Calculated properties

compound & space group & case & theory & remark & result & observed \\
\hline
V₆SiC₄ & Cmcm, no. 63 & - & r2SCAN & - & nearest neighbours (V–C) 1.95 Å; nearest neighbours (V–Si) 2.41 Å & - \\
TlHgScCl₆ & P3̄1c, no. 163 & - & r2SCAN+rVV10 & - & energy of formation -1.64 eV per atom & - \\
V₃GaC & Pm3̄m, no. 221 & - & PBEsol & - & density of states within about 0.2 eV of the Fermi level 1.204 states/eV per atom; spin polarisation near the Fermi level 3.59 %; shear modulus (Hill average) 53.27 GPa; Young's modulus (Hill average) 147.1 GPa; elastic constant C11 307.3 GPa; elastic constant C12 155.8 GPa & - \\
MoCr₂PtN & P4/mmm, no. 123 & - & r2SCAN & - & width of hyperbolic range 0.00 eV; mean interband ε2 from 800 to 2500 nm 38 & - \\
LaZrSbO6 & Pna21 & (110) surface & r2SCAN & - & surface energy 1.34 J/m² & - \\
Ir(100) on top of MgS(100) & - & - & r2SCAN+rVV10 & this method failed a lab check: work of separation & work of separation 1.67 J/m² & - \\
demicheleite-(Br) (bismuth sulfide bromide) & - & - & LAK & - & energy of formation -0.61 eV per atom & formation enthalpy = -168 kJ/mol (at 298 K, from decomposition pressures) \\
β-gallia & C2/m, no. 12 & nitrogen–beryllium complex (N_O–Be_Ga) & HSE06 & - & metastable transition level above valence band (0/-1) 2.00 eV; metastable transition level below conduction band (0/-1) 2.18 eV & - \\
VRuNiAu & Pmmm, no. 47 & - & LDA & doubtful: it includes the strain energy of another functional's geometry & energy of formation -0.03 eV per atom & - \\
K₂InI₅ & C2, no. 5 & - & HSE06 & - & density 3.332 g/cm³; mean distance to the nearest neighbour 3.027 Å; lattice constant a 15.30 Å; lattice constant b 7.291 Å; lattice constant c 8.990 Å; β of the conventional cell 124.7 ° & - \\
Sc2N & P63mc & +2.4% biaxial strain in the (11-20) plane & PBEsol & - & lowest optical phonon at the zone centre (negative if imaginary) 44.81 cm⁻¹ & - \\
TiCuCoAl & F4̄3m, no. 216 & fixed TiIrCoAl cell & r2SCAN & - & lowest optical phonon at the zone centre (negative if imaginary) 163.4 cm⁻¹ & - \\
Cs6MgCl8 & Fm-3m & - & r2SCAN+rVV10 shifted to the HSE06 gap & - & onset of direct absorption at 10 per μm 7.23 eV; direct absorption at 589 nm 0.00 per μm; efficiency of an ideal solar cell 0.5 μm thick by direct absorption 0.0 % & - \\
manganese thiophosphate & C2/m, no. 12 & - & GW (G0W0 from r2SCAN) & - & calculated least direct gap 3.19 eV; calculated band gap with spin-orbit coupling 3.12 eV; quasiparticle weight at valence top 0.75; quasiparticle weight at conduction bottom 0.74 & optical gap = 3.0 eV (monoclinic), band gap = 3.0 eV (monoclinic) \\
beta-mercury tetraborate & - & silicon on the boron site (Si_B) (site 2 of 2), on 1 of 16 sublattice sites & r2SCAN & - & substitution energy 0.13 eV & - \\
Br₃Cl & P1̄, no. 2 & - & r2SCAN+rVV10 & - & distance to the next valence band 0.10 eV & - \\
strontium monotelluride & P6₃/mmc, no. 194 & uniaxial [112̄0] strain of -2.4% & evGW0@r2SCAN & - & calculated band gap 3.13 eV & unstrained SrTe (Fm-3m): smallest direct gap = 3.6 eV (optical spectroscopy) \\
MgAs₄ & P4₁2₁2, no. 92 & carbon on the arsenic site (C_As), 8b site (0.07, 0.68, 0.8) & r2SCAN with HSE06 band edges & - & transition level above valence band (+1/0) 0.36 eV; transition level below conduction band (+1/0) 1.11 eV; transition level above valence band (0/-1) 0.46 eV; transition level below conduction band (0/-1) 1.01 eV & - \\
HfCuGaGe & P4/nmm, no. 129 & - & r2SCAN & - & nearest neighbours (Cu–Ge) 2.53 Å; nearest neighbours (Ga–Ga) 2.69 Å; nearest neighbours (Hf–Ge) 2.74 Å & - \\
HfZrTi2Fe2Ru2 & P-4m2 & - & WC & - & density of states within about 0.2 eV of the Fermi level 0.312 states/eV per atom & - \\
VNbCo₆ & P6̄m2, no. 187 & fixed VCrCo₆ cell & rVV10 & - & calculated band gap 0.00 eV & - \\
Mg4RhPd2Ag & R-3m & - & HSE06 & - & density of states within about 0.2 eV of the Fermi level 0.372 states/eV per atom & - \\
BaMn₂SbAs & I4mm, no. 107 & - & r2SCAN & not the ground state; doubtful: it relaxed to a cell whose proportions differ from the given one's by over 8% & energy of formation -0.73 eV per atom & - \\
BaSrGa₄O₈ & Imm2, no. 44 & free holes & r2SCAN+SOC & The holes are so heavy that they may hop rather than move in bands, which the calculation assumes & Seebeck coefficient at 600 K (doping 1e+18 per cm³) 845 μV/K; Seebeck coefficient at 600 K (doping 1e+19 per cm³) 647 μV/K; Seebeck coefficient at 600 K (doping 1e+20 per cm³) 449 μV/K; Seebeck coefficient at 600 K (doping 1e+21 per cm³) 254 μV/K & - \\